Task: estimate the PET-OMAD-S (machine-learned potential) result for Ge2SnTe3S [Cm].
Answer: bulk elastic modulus 33 GPa

Q: What does HSE06 give for Cl₄KLa [P4/mmm]?
A: The bulk elastic modulus is 29 GPa.

Task: estimate the r2SCAN+rVV10 result for C₃H₅N₃S [P2₁/c].
Answer: bulk elastic modulus 11 GPa

Q: What does r²SCAN give for Sc2ZrCd [P4/mmm]?
A: The bulk elastic modulus is 71 GPa.

Q: What does r²SCAN give for Be₂Ge₂Ti₃ [Immm]?
A: The bulk elastic modulus is 135 GPa.

Task: estimate the r²SCAN result for AgFe₂Sc₈ [Imm2].
Answer: bulk elastic modulus 66 GPa

Task: estimate the r2SCAN+U result for LaO₄SrV [I4mm].
Answer: bulk elastic modulus 153 GPa

Task: estimate the r²SCAN result for Cu₆F₁₁O [P1].
Answer: bulk elastic modulus 100 GPa

Task: estimate the r2SCAN+rVV10 result for C₆H₂₆As₂Mn₃N₈S₆ [P1̄].
Answer: bulk elastic modulus 22 GPa

Q: What does SevenNet-0 (machine-learned potential) give for Au₄HfScSi₂ [Amm2] (at the lattice parameters of ScHfPt₄Si₂)?
A: The bulk elastic modulus is 202 GPa.

Q: What does revPBE+D3 give for ε-iron monosilicide?
A: The bulk elastic modulus is 249 GPa.
Experiment gives it a bulk modulus of 178 GPa (X-ray diffraction in a diamond anvil cell).

Q: What does r²SCAN give for FeAs2S4 [Pnma]?
A: The bulk elastic modulus is 27 GPa.

Q: What does MACE-MPA-0 (machine-learned potential) give for barium antimonate [P4/mmm]?
A: The bulk elastic modulus is 136 GPa.

Task: estimate the r2SCAN+rVV10 result for PdRhTe₄ [P2/m].
Answer: bulk elastic modulus 60 GPa

Task: estimate the PET-OMat-S (machine-learned potential) result for CdCo₆In₂Sc₃ [C2/m].
Answer: bulk elastic modulus 125 GPa

Task: estimate the r²SCAN result for CuIr₂ [P3̄m1].
Answer: bulk elastic modulus 291 GPa

Task: estimate the r²SCAN result for NbRh3 [P63/mmc].
Answer: bulk elastic modulus 274 GPa

Q: What does r²SCAN give for gadolinium zirconate [Amm2]?
A: The bulk elastic modulus is 179 GPa.
As measured, Gd2Zr2O7 (Fd-3m) has a bulk modulus of 174 GPa (ultrasonic pulse-echo).

Q: What does r²SCAN give for As₂CaCrNi [I4̄m2]?
A: The bulk elastic modulus is 70 GPa.

Task: estimate the r²SCAN result for Ni₅SnZn₂ [I4/mmm].
Answer: bulk elastic modulus 178 GPa

Q: What does r2SCAN+rVV10 give for Mg2CdZn2Se5 [Imm2]?
A: The bulk elastic modulus is 57 GPa.

Q: What does r²SCAN give for Ca3AuZn2 [P4/mmm]?
A: The bulk elastic modulus is 42 GPa.

Q: What does r²SCAN give for Bi₂TeZr₃ [Cmcm]?
A: The bulk elastic modulus is 92 GPa.

Q: What does r²SCAN give for ordered Ba₀.₅Sr₀.₅GaSi [P6₃/mmc]?
A: The bulk elastic modulus is 56 GPa.